First-principles data

r2SCAN gives Sc$_{4}$MnZn$_{3}$ (P4/mmm) a calculated band gap of 0.00 eV.

r2SCAN+rVV10 predicts that Sn$_{2}$GeTe$_{3}$ (Pm) has a distance to the next valence band of 0.41 eV.

r2SCAN gives SrSiP2 (I-42d) a mean Bader basin volume (Sr) of 19.7 Å³, a mean Bader basin volume (Si) of 9.2 Å³ and a mean Bader basin volume (P) of 31.6 Å³.

r2SCAN predicts that LaTcSi (P4/nmm) has an energy of formation of -0.64 eV per atom.

In the lab, PbO2 (P42/mnm) shows a volume of 13.87 Å³/atom (diffraction). mBEEF predicts that pyrite-type PbO$_{2}$ has a volume of 13.0 Å³ per atom.

a dielectric-dependent hybrid + SOC predicts that the β-Ga1.75In0.25O3/β-Al0.25In0.25Ga1.5O3 interface, pseudomorphic on β-Ga1.75In0.25O3($\bar{2}$01) (remark: this method failed a lab check: barrier for holes) has a hole barrier from the first layer into the second of -0.020 eV.

r2SCAN+rVV10 predicts that Sr$_{2}$ZnBiN (P2$_{1}$/m) (at 600 K) has a lattice thermal conductivity within one 100 nm grain (a) of 0.82 W/(m K), a lattice thermal conductivity within one 100 nm grain (b) of 1.2 W/(m K) and a lattice thermal conductivity within one 100 nm grain (c) of 0.59 W/(m K).

r2SCAN with HSE06 band edges predicts that Zr$_{2}$Si/Si(110), with interfacial Pt (remark: this method failed its lab check) has an electron barrier of 0.45 eV and a hole barrier of 0.67 eV.

r2SCAN+rVV10 predicts that glassy Sn$_{20.3}$Zn$_{19.5}$O$_{60.2}$ (remark: a learned potential made the glass) has a Cahill-Pohl minimum thermal conductivity at 300 K of 0.98 W/(m K), a Cahill-Pohl minimum thermal conductivity at high temperature of 1.1 W/(m K), a longitudinal speed of sound of 5.29 km/s and a transverse speed of sound of 2.68 km/s.

r2SCAN predicts that HfZrAu (P4/mmm) has a quadrupole coupling size (Zr) of 0.394 MHz and a highest NQR line (Zr) of 0.118 MHz.

HSE06 predicts that the (Mg$_{\mathrm{Hf}}$–Ti$_{\mathrm{Hf}}$) defect complex in ferroelectric orthorhombic HfO$_{2}$ has a net spin moment (charge -2) of 0 μB and a net spin moment (charge -3) of 1 μB.

r2SCAN gives Cu$_{2}$GaBSe$_{4}$ (I$\bar{4}$) a volume of 19.3 Å³ per atom.

r2SCAN with HSE06 band edges gives the point defect F$_{\mathrm{O}}$ in K$_{5}$Y$_{2}$Si$_{4}$O$_{13}$F (P2$_{1}$/m) (site 2e at 0.72 0.25 0.49, in the growth that favours it most) a formation energy with Fermi level at valence band top (charge +1) of -2.92 eV, a formation energy with Fermi level at valence band top (charge 0) of 2.52 eV and a formation energy with Fermi level at valence band top (charge -1) of 6.52 eV.

Experiment gives MoF5 (C2/m) a formation enthalpy of -1387.4 kJ/mol (monoclinic, 298 K). OFR2 gives MoF$_{5}$ (C2/m) an energy of formation of -2.46 eV per atom.

PBE0 predicts that Na2Ni3Mn2Sn2O10 (P-1) has a calculated least direct gap of 4.06 eV, a density of 5.72 g/cm³ and an energy above competing phases of 39 meV/atom.

r2SCAN gives Mg$_{5}$Cu$_{4}$ (C2/m) a mean Bader basin volume (Mg) of 6.6 Å³ and a mean Bader basin volume (Cu) of 27.8 Å³.

r2SCAN shifted to the HSE06 gap predicts that Tb$_{2}$ZrSe$_{5}$ (Pnma) has a refractive index at 589 nm (along a) of 3.45, a refractive index at 589 nm (along b) of 3.63 and a refractive index at 589 nm (along c) of 3.44.

r2SCAN+rVV10 gives TcCl$_{4}$ (Pbca) a distance to the next valence band of its spin of 0.00 eV.

r2SCAN predicts that BaPt (P63/mmc) has a bulk modulus of 55 GPa.

As measured, Rh2FeSn (I4/mmm) has a saturation moment per atom of 0.76 μB (tetragonally distorted Heusler, from low-field study). BEEF-vdW gives Rh2FeSn (I4/mmm) a net moment of 0.99 μB per atom.

r2SCAN+rVV10 predicts that PtRhTe$_{4}$ (P2/m) has a shear modulus of 32.9 GPa, a Young's modulus of 83.4 GPa, a Poisson ratio of 0.27, a density of 9.14 g/cm³, a hydrostatic bulk modulus of 53.4 GPa and a universal anisotropy index of 1.1.

r2SCAN+U predicts that YNiCoO$_{4}$ (Pnma) has a net moment of 0.00 μB per atom.

HSE06 + SOC gives hole-type charge carriers in RbSr$_{4}$(BO$_{3}$)$_{3}$ (Ama2) (remark: The holes are so heavy that they may hop rather than move in bands, which the calculation assumes) a Seebeck coefficient at 300 K (doping 1e+18 per cm³) of 710 μV/K, a Seebeck coefficient at 300 K (doping 1e+19 per cm³) of 512 μV/K, a Seebeck coefficient at 300 K (doping 1e+20 per cm³) of 314 μV/K and a Seebeck coefficient at 300 K (doping 1e+21 per cm³) of 117 μV/K.

r2SCAN predicts that CaAgBi (P6$_{3}$mc) (at 6 GPa) has a change in volume of -9.412 %.